Simulation summary

We ran HSE on Mg4MnO5 [C2/m] and found that its theoretical smallest direct band-gap energy E_g,dir is 4.29 eV. When Cs2PtBr3Cl [Amm2] is calculated with HSE, the theoretical smallest direct band-gap energy E_g,dir is 3.13 eV, the theoretical E_g^SOC is 2.86 eV and the theoretical direct band gap with SOC is 2.86 eV. We ran r2SCANh on TiPoO4 [P2/c] and found that its theoretical smallest direct band-gap energy E_g,dir is 3.32 eV, its theoretical E_g^SOC is 2.46 eV, its theoretical density is 7.50 g/cm^3 and its ΔE vs. competing phases is 10 meV/atom. When CuCoP2O7 [P1] is calculated with HSE, the theoretical smallest direct band-gap energy E_g,dir is 3.12 eV. We ran HSE on C2H9BKN [P21/c] and found that its theoretical smallest direct band-gap energy E_g,dir is 5.12 eV and its theoretical E_g^SOC is 5.02 eV. We ran HSE on CsLi2SeBr [I4mm] and found that its theoretical smallest direct band-gap energy E_g,dir is 4.27 eV and its theoretical E_g^SOC is 4.15 eV. When Na2UF6 [P321] is calculated with HSE, the theoretical smallest direct band-gap energy E_g,dir is 3.49 eV. We ran HSE on NiFe2I6Br2 [P-3] and found that its theoretical smallest direct band-gap energy E_g,dir is 2.15 eV and its theoretical E_g^SOC is 1.48 eV. We ran GW (G₀W₀@r2SCAN) on CaGa4O7 [C2/c] and found that its theoretical smallest direct band-gap energy E_g,dir is 5.33 eV, its quasiparticle weight at the valence band maximum is 0.77, its spectral weight of the quasiparticle peak at the CBM is 0.85, its theoretical E_g^SOC is 5.31 eV and its theoretical direct band gap with SOC is 5.33 eV. We ran HSE on SrZnMnSe3 [Cmcm] and found that its theoretical smallest direct band-gap energy E_g,dir is 2.63 eV. We ran HSE on Cs2TlVBr6 [Fm-3m] and found that its theoretical smallest direct band-gap energy E_g,dir is 2.34 eV and its theoretical E_g^SOC is 2.26 eV. As measured, SrS (Fm-3m) has a smallest direct gap of 4.83 eV (NaCl type, single crystal, 2 K, direct gap at X point). When rock-salt SrS [Fm-3m] (on the r2SCAN+rVV10 structure) is calculated with QSGW with the vertex, the theoretical smallest direct band-gap energy E_g,dir is 5.07 eV. We ran HSE on YCuS2 [P63/mmc] and found that its theoretical smallest direct band-gap energy E_g,dir is 3.53 eV. When C21H16FN [P-1] is calculated with r2SCAN+rVV10, the theoretical smallest direct band-gap energy E_g,dir is 2.92 eV. We ran HSE on C17H12N2O [P-1] and found that its theoretical smallest direct band-gap energy E_g,dir is 2.65 eV and its theoretical E_g^SOC is 2.64 eV. When Pb2ZnPuO8 [C2/m] is calculated with HSE, the theoretical smallest direct band-gap energy E_g,dir is 2.45 eV. When Sc2TeS2 [Immm] is calculated with HSE06+D3, the theoretical smallest direct band-gap energy E_g,dir is 2.00 eV, the theoretical E_g^SOC is 1.28 eV, the theoretical density is 3.93 g/cm^3 and the ΔE vs. competing phases is 43 meV/atom. In experiments on HfO2 (monoclinic, P21/c), the band gap is 5.7 eV. In experiments on HfO2 (phase not stated), the smallest direct gap is 5.9 eV. In experiments on HfO2 (tetragonal, P42/nmc), the density is 10 g/cm³. We ran PBE0 on t-HfO2 and found that its theoretical smallest direct band-gap energy E_g,dir is 7.17 eV, its theoretical E_g^SOC is 7.09 eV, its theoretical density is 10.54 g/cm^3 and its ΔE vs. competing phases is 49 meV/atom. When SrAgNbO4 [P-6c2] is calculated with r²SCAN, the theoretical smallest direct band-gap energy E_g,dir is 2.78 eV. We ran HSE on SrHfTi2O7 [I-4m2] and found that its theoretical smallest direct band-gap energy E_g,dir is 3.85 eV. When NaAl2TaN4 [P-3m1] is calculated with HSE, the theoretical smallest direct band-gap energy E_g,dir is 1.83 eV. We ran HSE on GaGeAs [Pmn21] and found that its theoretical smallest direct band-gap energy E_g,dir is 1.14 eV. We ran HSE on CsMgH3 [Pmmn] and found that its theoretical smallest direct band-gap energy E_g,dir is 4.02 eV and its theoretical E_g^SOC is 3.94 eV. We ran HSE on In3Te3I [Pnma] and found that its theoretical smallest direct band-gap energy E_g,dir is 2.01 eV, its theoretical E_g^SOC is 1.83 eV and its theoretical direct band gap with SOC is 1.92 eV. We ran HSE06+D3 on NaAlTe2 [I-42d] and found that its theoretical smallest direct band-gap energy E_g,dir is 3.15 eV, its theoretical density is 4.12 g/cm^3 and its ΔE vs. competing phases is 49 meV/atom. When PdZrSe2 [P21/c] is calculated with HSE, the theoretical smallest direct band-gap energy E_g,dir is 0.66 eV, the theoretical E_g^SOC is 0.64 eV and the theoretical direct band gap with SOC is 0.64 eV. When Cs2UO2F4 [C2/m] is calculated with HSE, the theoretical smallest direct band-gap energy E_g,dir is 5.04 eV, the theoretical E_g^SOC is 4.67 eV and the theoretical direct band gap with SOC is 4.70 eV. When Ag2WO4 (Fd-3m) is measured, the band gap is 3.21 eV (powder, diffuse reflectance). When Ag2WO4 (high-temperature, Pnn2) is measured, the density is 7.88 g/cm³. When Ag2WO4 [Pnnm] is calculated with HSE, the theoretical smallest direct band-gap energy E_g,dir is 3.33 eV, the theoretical E_g^SOC is 3.32 eV, the theoretical density is 7.68 g/cm^3 and the ΔE vs. competing phases is -3 meV/atom. When Tl2TeO3 [P21/c] is calculated with HSE, the theoretical smallest direct band-gap energy E_g,dir is 3.12 eV, the theoretical E_g^SOC is 3.00 eV and the theoretical direct band gap with SOC is 3.02 eV. We ran r2SCAN+U+rVV10 on VO(OH)2 [C2/c] and found that its theoretical smallest direct band-gap energy E_g,dir is 1.65 eV. We ran HSE on Ca2CoO4 [P21/c] and found that its theoretical smallest direct band-gap energy E_g,dir is 3.05 eV. We ran HSE on GaAlAsP [R3m] and found that its theoretical smallest direct band-gap energy E_g,dir is 2.10 eV and its theoretical E_g^SOC is 2.01 eV.